* BaCu<sub>2</sub>V<sub>2</sub>O<sub>8</sub> in I-42d, #122: r2SCAN+U volume 12.8 Å^3/atom; vs lab value: volume 12.72 Å³/atom (diffraction)
* Ga5P4Sb in R3m: PBEsol volume 21.7 Å^3/atom